| Formula | Symmetry | Case | Theory | Remark | Result | measured |
|---|---|---|---|---|---|---|
| hexagonal ThRu3B2 | No. 191 | - | DFT (r2SCAN) | metallic, and in good metals electrons carry most of the heat | bulk over shear modulus 2.22; longitudinal sound speed 5.84 km/s; transverse sound speed 3.10 km/s; mean sound speed 3.46 km/s; Debye temperature 433 K; minimum lattice thermal conductivity 1.2 W/(m K) | - |
| monoclinic MnNi4Zn | No. 12 | - | DFT (r2SCAN) | - | elastic constant (C46) -3.6 GPa | - |
| cubic titanium hydride | - | - | vdW-DF2 | - | energy of formation -0.41 eV/atom | formation enthalpy -130.3 kJ/mol (reaction calorimetry with H2 gas at 323 K) |
| tetragonal Mo4Ga20Te | No. 87 | - | DFT (r2SCAN) | - | mean Bader charge (Mo) 0.09 e; mean Bader charge (Ga) 0.02 e; mean Bader charge (Te) -0.78 e | - |
| Cs2ThBr8 | C2/m | - | r2SCAN+rVV10 | - | energy above hull 89 meV/atom; cohesive energy 3.42 eV/atom; density 3.90 g/cm³; formation energy with spin-orbit coupling -1.618 eV/atom | - |
| rhombohedral Ni4Pt3 | No. 166 | - | DFT (r2SCAN) | - | bulk modulus 225 GPa | - |
| monoclinic SrCa2Br6 | No. 12 | - | r2SCAN+rVV10 | - | layer thickness between outermost nuclei 3.21 Å; layer spacing in the crystal 6.16 Å; shortest contact between layers 3.79 Å | - |
| CrZr3S6 | R-3 | - | DFT (r2SCAN) | - | elastic constant (C15) -5.6 GPa | - |
| IrSe2 | Pnma | - | HSE06+D3 | - | computed band gap 0.83 eV | band gap 1.0 eV (powder, 300 K, optical absorption) |
| Cr2O3 | - | (010) film, about 8 Å thick, with Al for the outermost Cr | hybrid DFT (HSE06) | - | ionization energy 6.49 eV | - |
| In3TiCl6 | P21/c | - | r2SCAN+U+rVV10 | - | mean Bader charge (In) 0.80 e; mean Bader charge (Ti) 1.91 e; mean Bader charge (Cl) -0.72 e | - |
| trigonal Cd5MgSTe5 | No. 156 | - | DFT-PBEsol | - | energy of formation -0.47 eV/atom | - |
| trigonal AlPaVO6 | No. 149 | - | DFT (r2SCAN) | - | computed band gap with spin-orbit coupling 0.63 eV | - |
| K2Tm(CO3)(PO4) | P21/m | - | r2SCAN shifted to the HSE06 gap | 4f levels left out | onset of direct absorption at 1 per μm 7.32 eV; computed onset above band gap 1.03 eV; onset of direct absorption at 10 per μm 8.27 eV; direct absorption at 589 nm 0.00 per μm; efficiency of an ideal solar cell 0.5 μm thick by direct absorption 0.0 % | - |
| a-La31.7Zr6.9O61.4 | - | - | r2SCAN+rVV10 | a learned potential made the glass; this method failed its lab check; its conductivities tend to be low | Allen-Feldman thermal conductivity (100 K) 0.439 W/(m K); Allen-Feldman thermal conductivity (150 K) 0.576 W/(m K); Allen-Feldman thermal conductivity (200 K) 0.664 W/(m K); Allen-Feldman thermal conductivity (250 K) 0.719 W/(m K); Allen-Feldman thermal conductivity (400 K) 0.798 W/(m K); Allen-Feldman thermal conductivity (500 K) 0.819 W/(m K) | - |
| RhZn5 | Immm | - | DFT (r2SCAN) | - | permittivity at 633 nm (ε1) 7.3; permittivity at 633 nm (ε2) 16 | - |